According to r²SCAN, cubic ScCoNiGa [F-43m] has a reflectivity (450 nm) of 44 %, a reflectivity (550 nm) of 52 %, a reflectivity (633 nm) of 49 % and a reflectivity (650 nm) of 50 %.
According to r²SCAN, monoclinic Ga3GeO6 [Cm] has a G of 60 GPa and a modulus of elasticity of 159 GPa.
According to HSE12, the neutral point defect Vac_Nb (site 1 of 2) in triclinic Nb4GeSe8 [P-1] (supercell size: 26 atoms) has a DOS near EF (about ±0.4 eV) of 0.189 states/eV per atom.
According to HSE06, trigonal K3Mg2SnCl9 [P-3m1] has a theoretical lowest direct bandgap of 4.51 eV, a theoretical band gap including spin-orbit coupling of 4.11 eV and a theoretical smallest direct gap including spin–orbit coupling (SOC) of 4.45 eV.
At the r2SCAN+rVV10 level, orthorhombic Rb2Ag2HfTe4 [C222] shows an electron band mass of 0.57 m0.
According to r²SCAN, PtCu3 [Pm-3m] (at 600 K) (remark: metallic, and in good metals electrons carry most of the heat; by r2SCAN, their part is 230 W/(m K) at 300 K; the lattice part leaves out scattering by electrons, so may be too high) has a κ_lat of 2.7 W/mK, a lattice contribution to thermal conductivity in the isotopically pure limit of 2.7 W/mK, a lattice thermal conductivity including grain-boundary scattering (100 nm grains) of 2.3 W/mK, a phononic thermal diffusivity of 0.82 mm²/s, a CV/V of 3.27 MJ/(m³ K) and a heat-capacity-weighted anharmonic linewidth (% of frequency) of 4.7.
At the r²SCAN level, HT-TiPtGe [Pnma] shows a ρλ along the worst axis of 174 ×10⁻¹⁶ Ω m².
According to r2SCANh, kesterite Cu2ZnGeS4 has a theoretical energy band gap of 1.82 eV. Measurements on Cu2ZnGeS4 (I-4) find a band gap of 2.11 eV (10 K, optical transmission).
According to r²SCAN, Dy4B6O15 [C2/c] has an isochoric specific heat capacity (298 K) of 0.383 kJ/(kg K).
According to r²SCAN, tetragonal La2GeMoO8 [I-4] (remark: signs depend on the cell's orientation) has a d14 coefficient for second-harmonic generation of 3.72 pm/V and a d31 coefficient for second-harmonic generation of 0.32 pm/V.
According to HISS, rhombohedral ordered HgSe0.5Te0.5 [R3m] ((11-20)-plane biaxial strain: +3%) has a theoretical energy band gap of 0.00 eV.
At the HSE06 level, P on In's site in CuAu-ordered InGaP2 [P-4m2] shows a (2+/+) level relative to the valence band maximum of 1.06 eV, a (2+/+) level's depth below the conduction band minimum of 0.70 eV, a (+/0) level relative to the valence band maximum of 1.10 eV, a (+/0) level's depth below the conduction band minimum of 0.66 eV, a (0/-) level relative to the valence band maximum of 1.74 eV and a (0/-) level's depth below the conduction band minimum of 0.02 eV.
At the HSE06 level, the (Al_Sn–Zn_Sn) defect complex in rutile SnO2 (remark: the host may rearrange around Al_Sn–Zn_Sn(0)) shows an Eb (positive if bound) for neutral defects of 1.25 eV.
At the r²SCAN level, tetragonal RaCu2O2 [I41/amd] shows an electron effective mass in the ab plane of 0.30 m0 and an electron effective mass along c of 0.84 m0.
At the r2SCAN+rVV10 level, As3Se4 [R-3m] (remark: In frozen waves, with the same functional and other k-points, the mode nearest to the one at 92i cm⁻¹ lies at 75i, so that frequency is doubtful) shows a percent change in lattice parameter a per 1% change in volume of 0.13 and a Δc/c (%) per 1% ΔV/V of 0.73.
According to r2SCAN with HSE06 band edges, the point defect C_Sb in half-Heusler TbPtSb (growth conditions giving the lowest defect formation energy) has a charge-state +1 formation energy (EF at the VB maximum) of 5.64 eV, a charge-state 0 formation energy (EF at the VB maximum) of 5.05 eV and a charge-state -1 formation energy (EF at the VB maximum) of 5.06 eV.
At the r2SCAN with HSE06 band edges level, N vacancy in Zn2GeSiN4 [I-4] (in equilibrium with the phases into which the crystal would decompose) shows a charge-state +3 formation energy (EF at the VB maximum) of -0.84 eV, a charge-state +2 formation energy (EF at the VB maximum) of -0.24 eV, a charge-state +1 formation energy (EF at the VB maximum) of 0.38 eV, a charge-state 0 formation energy (EF at the VB maximum) of 3.51 eV and a charge-state -1 formation energy (EF at the VB maximum) of 7.08 eV.
At the DD-RSH-CAM level, the point defect Cu_Cd in stannite Cu2CdSiTe4 [I-42m] shows a (0/-) level relative to the valence band maximum of 0.04 eV and a (0/-) level's depth below the conduction band minimum of 1.47 eV.
According to r2SCAN+rVV10, In2AlP3 [Cc] has a G of 39 GPa and a modulus of elasticity of 100 GPa.
According to MACE-MPA-0 (machine-learned potential), orthorhombic ScMnFe2Co2 [Imm2] has an enthalpy of formation of -0.13 eV atom⁻¹.
According to r²SCAN, Y3Fe6CoNi2 [R-3m] has an EFG tensor eigenvalue Vzz for Ni of -0.85 ×10²¹ V/m², an EFG asymmetry parameter η at the Ni site of 0.00, a magnitude of e²qQ/h at the Ni site of 3.33 MHz and a highest-frequency Ni NQR line of 1.66 MHz.
According to r²SCAN, ScAg6Zn5 [Cmmm] has a plasma frequency of 5.03 eV, a root-mean-square Fermi velocity of 7.05 ×10⁵ m/s, a ρ0 × λ of 14.6 ×10⁻¹⁶ Ω m², a min. plasma freq. of 4.48 eV, a maximum plasma frequency of 5.79 eV and a product of resistivity and electron mean free path along the most favourable axis of 11.9 ×10⁻¹⁶ Ω m².
At the HSEsol level, orthorhombic PbTi2O6 [Pbcn] shows a theoretical energy band gap of 3.53 eV.
According to HSE06+D3, monoclinic HfTiZr2S6Se2 [Cm] (remark: doubtful: the cell and its end members may not have kept one structure) has a ΔH_mix relative to HfZrS3Se (Pm) and TiZrS3Se (Pm) of 4.247 meV per atom.
At the r²SCAN level, orthorhombic HfPdAg [Cmcm] shows an EFG tensor eigenvalue Vzz for Hf of 5.18 ×10²¹ V/m², an EFG asymmetry parameter η at the Hf site of 0.14, a magnitude of e²qQ/h at the Hf site of 422 MHz, a highest-frequency Hf NQR line of 90.3 MHz, an EFG tensor eigenvalue Vzz for Pd of -7.35 ×10²¹ V/m² and an EFG asymmetry parameter η at the Pd site of 0.33.
At the r2SCAN+rVV10 level, C14H10ClNO2 [P-1] shows an energy above the hull (EAH) of 255 meV per atom, a cohesive energy of 5.26 eV atom⁻¹ and a crystal density of 1.53 g/cm3.
At the SevenNet-l3i5 (machine-learned potential) level, Sr4CoCuAg2N2 [I4/mmm] shows a lowest optical phonon frequency at Γ (imaginary shown as negative) of 30.70 cm-1.
At the r2SCAN+U shifted to the HSE06 gap level, rhombohedral K2TlNiF6 [R-3] shows an ordinary refractive index at 589 nm of 1.70 and a refractive index at 589 nm for light polarized along c of 1.78.
At the PBEsol level, Ti3Ag [Pm-3n] (-3% biaxial strain in the (001) plane) shows a lowest optical phonon frequency at Γ (imaginary shown as negative) of 119.3 cm-1.
According to r2SCAN+rVV10, orthorhombic Cd2ZnSe3 [Imm2] has a B0 of 58 GPa.
At the r2SCAN+D3(BJ) level, monoclinic Sb2AsTe2 [C2/m] shows an average volume per atom of 30.4 Å³ per atom.
At the MACE-MPA-0 (machine-learned potential) level, orthorhombic MgSnZn2O4 [Pmm2] shows a shear modulus (VRH average) of 20.39 GPa, a Young's modulus E in the Hill approximation of 55.76 GPa, a ν_VRH of 0.368, a vL (polycrystal) of 4.517 km s⁻¹, a S-wave velocity of the polycrystalline material of 2.066 km s⁻¹ and a Debye temperature from elastic constants of 283.1 K.